Computed values

Formula & Symmetry & System & Method & Result & experiment \\
\hline
EuB$_6$ (europium hexaboride) & Pm$\bar{3}$m, No. 221 & - & PBEsol with Hubbard-I f levels & calculated gap in the Hubbard-I limit, where it is zero or a 4f level sets it 0.0 eV & - \\
B1 zirconium nitride & - & -3% biaxial strain in the (001) plane, other dimensions held & r2SCAN & lowest optical phonon at the zone centre (negative if imaginary) 489.3 cm⁻¹; resistivity from phonons at 300 K (in the basal plane) 10.34 μΩ cm; resistivity from phonons at 300 K (along c) 14.74 μΩ cm; electron-phonon coupling constant λ 0.779; electrons' mean free path at 300 K 5.863 nm & unstrained ZrN (Fm-3m): electron–phonon coupling constant 0.627 (by McMillan's formula from the critical temperature); unstrained ZrN (NaCl type, Fm-3m): resistivity 13.6 μΩ cm (298 K); unstrained ZrN (cubic (A1), Fm-3m): resistivity 13.6 μΩ cm \\
NbMo$_2$Pt & P4$_2$/mmc, No. 131 & - & PBEsol & volume 15.8 Å³/atom & - \\
2e15 cm-3 doped 3C-BP of thickness 6 µm & - & - & Quantum ESPRESSO (PBE) & breakdown voltage 300 V; peak field at breakdown 0.617 MV/cm; field at which electrons ionise 10⁴ times per cm 0.762 MV/cm; electrons' drift velocity at breakdown 1.34 10⁷ cm/s & - \\